Simulation summary

TaSnSb [Fddd] by r2SCAN -> unscreened Drude plasma frequency ħω_p 2.96 eV, minimum unscreened ħω_p over polarizations 2.51 eV, lowest plasmon excitation energy 16.98 eV, fraction of incident sunlight absorbed by an opaque specimen 46 %, visible transmittance T<sub>vis</sub> at a film thickness of 10 nm 17 %, spectral width of the hyperbolic regime 0.00 eV
ScAl3N4 [Cm], Sc vacancy, in the growth that favours it most by r²SCAN with HSE06 band edges (remark: further charges may be stable) -> formation energy at the VBM for charge state +3 1.52 eV, formation energy at the VBM for charge state +2 2.85 eV, formation energy at the VBM for charge state +1 4.60 eV, formation energy at the VBM for charge state 0 5.94 eV, formation energy at the VBM for charge state -1 8.17 eV, formation energy at the VBM for charge state -2 10.85 eV
La<sub>2</sub>NiPd<sub>3</sub>Ga<sub>2</sub> [P3m1] by r2SCAN -> spectral width of the hyperbolic regime 0.00 eV, absorptive part ε<sub>2</sub> of the interband dielectric function averaged from 800 to 2500 nm 27
FrNa2Bi [Pmmn] by r²SCAN+rVV10 shifted to the HSE06 gap -> calculated offset of the absorption onset above the band gap 0.31 eV, absorption threshold for vertical transitions at α = 10 μm⁻¹ 1.71 eV, direct optical absorption coefficient α at λ = 589 nm 21 per μm, ideal solar cell efficiency for a 0.5 μm thick absorber with direct absorption only 1.3 %
P6/mmm SrAg5(0001) on F-43m GaAs(110) by r²SCAN+rVV10 with HSE06 band edges (remark: this method failed a lab check: a barrier's change between two metals on one substrate) -> n-type Schottky barrier 0.83 eV, p-type Schottky barrier 0.48 eV
Sn<sub>3</sub>GeS<sub>4</sub> [Pm] by DD-r²SCANH -> calculated E<sub>g</sub>^dir 1.659 eV [experiment: Ge0.25Sn0.75S (Pnma): smallest direct gap 1.31 eV (nanostructure, diffuse reflectance)]
La<sub>3</sub>Au<sub>2</sub> [P4/mbm] by LDA (VWN) (remark: doubtful: it includes the strain energy of another functional's geometry) -> relative energy vs. the I4/mmm polymorph -28.04 meV per atom
stannite copper zinc germanium sulfide [I4̄2m] by HSE06 -> atomic volume 18.8 Å³/atom
BaCuScS<sub>3</sub> [Cmcm], V<sub>S</sub>, 8f site at (0, 0.37, 0.55) by r²SCAN with HSE06 band edges (remark: further charges may be stable) -> unpaired electron number in the q = +2 state 0.00, unpaired electron number in the q = +1 state 1, unpaired electron number in the q = 0 state 0.00
epidote (Ca<sub>2</sub>FeAl<sub>2</sub>Si<sub>3</sub>O<sub>12</sub>(OH)) by r²SCAN+U -> electron DOS effective mass 28 mₑ, effective density of states at the conduction band edge at 300 K 3.8e+21 per cm³, separation between the lowest conduction band and the next one of the same spin 0.00 eV, m<sub>h</sub> 19 mₑ, effective hole mass for density of states calculations 8.7 mₑ, effective DOS N<sub>v</sub> (T = 300 K) 6.5e+20 per cm³
Sr3TiGe2O9 [P-3m1], at 300 K by r2SCAN -> κ<sub>ph</sub> ∥ a 8.5 W/(m K), κ<sub>L</sub> along b 8.5 W/(m K), lattice thermal conductivity along the c axis 8.0 W/(m K)
ZrAuAl [Pnma] by r2SCAN -> formation energy from the elements -0.69 eV/atom